First-principles data

r²SCAN+U predicts that GeVF₆ (#148) has a calculated min. direct gap of 2.18 eV.
HSE06+D3 predicts that Li2Ca2Se3 (R-3m) has a calculated min. direct gap of 4.38 eV, a volumetric mass density of 3.70 g/cm³ and an energy relative to the most stable decomposition products of 2 meV per atom.
DFT (r2SCAN) predicts that Tl2Mn3Se4 (C2/m) has a calculated min. direct gap of 1.47 eV.
hybrid DFT (HSE06) predicts that Rb₂NiCl₆ (#225) has a calculated min. direct gap of 1.69 eV.
hybrid DFT (HSE06) gives Li₃WO₃N (#31) a calculated min. direct gap of 5.93 eV and a calculated band gap in the presence of spin-orbit coupling of 5.69 eV.
hybrid DFT (HSE06) predicts that Bi₂Br₃Cl₃ (#147) has a calculated min. direct gap of 4.09 eV.
hybrid DFT (HSE06) predicts that Rb₂P₃ (#69) has a calculated min. direct gap of 1.35 eV.
hybrid DFT (HSE06) predicts that Ag₂TiO₃ (#12) has a calculated min. direct gap of 2.44 eV.
Experiment gives BaGa2SiSe6 (alloy, R3) a band gap of 2.88 eV. hybrid DFT (HSE06) predicts that BaGa2SiSe6 (P1) has a calculated min. direct gap of 3.29 eV.
hybrid DFT (HSE06) predicts that Y₂GeCl₂ (#166) has a calculated min. direct gap of 1.03 eV.
r²SCAN+U predicts that Sr₃MnAsF₅ (#129) has a calculated min. direct gap of 1.65 eV.
r²SCAN+rVV10 predicts that PaOBrF₂ (#62) has a calculated min. direct gap of 2.28 eV.
hybrid DFT (HSE06) predicts that LiZn₂BO₄ (#31) has a calculated min. direct gap of 4.98 eV.
hybrid DFT (HSE06) predicts that Na₂Ca₃CuSb₃ (#38) has a calculated min. direct gap of 1.22 eV and a volumetric mass density of 4.08 g/cm³.
hybrid DFT (HSE06) gives H3B3O3 (R3) a calculated min. direct gap of 7.37 eV.
Experiment gives SnBr2 (Pnma) a band gap of 3.4 eV (powder, 300 K, diffuse reflectance). r²SCAN+rVV10 predicts that SnBr₂ (#164) has a calculated min. direct gap of 2.24 eV.